DFT (r2SCAN) gives HgCd2O3 [C2/m] a bulk modulus B_0 of 72 GPa.

DFT (r2SCAN) predicts that monoclinic AlNbO₄ [C2/m, No. 12] has a bulk modulus B_0 of 193 GPa.

DFT (r2SCAN) predicts that CrB-type NbB has a bulk modulus B_0 of 273 GPa.

vdW-DF-cx predicts that CaSnO₃ [Pnma, No. 62] has a bulk modulus B_0 of 154 GPa. When it is measured, the bulk modulus is 167.2 GPa (powder, ultrasonic interferometry).

DFT (r2SCAN) predicts that L12 PtCu₃ has a bulk modulus B_0 of 190 GPa.

DFT (r2SCAN) gives La₂Fe₂O₃S₂ [I4/mmm, No. 139] a bulk modulus B_0 of 94 GPa.

MACE-MPA-0 (machine-learned potential) gives Hf2PtNiSi2 [R3m] a bulk modulus B_0 of 169 GPa.

DFT (r2SCAN) predicts that CaCuP₂O₇ [P-1, No. 2] has a bulk modulus B_0 of 86 GPa.

DFT (r2SCAN) predicts that Pd₆Ga₂P [P-62m, No. 189] has a bulk modulus B_0 of 173 GPa.

r2SCAN+rVV10 gives CsAuSe3 [C2/c] a bulk modulus B_0 of 19 GPa.

DFT (PBEsol) gives BaCuTiTe₃ [Cmcm, No. 63] a bulk modulus B_0 of 46 GPa.

DFT (r2SCAN) gives β-Cr2N [P-31m] a bulk modulus B_0 of 311 GPa. When it is measured, the bulk modulus is 275 GPa.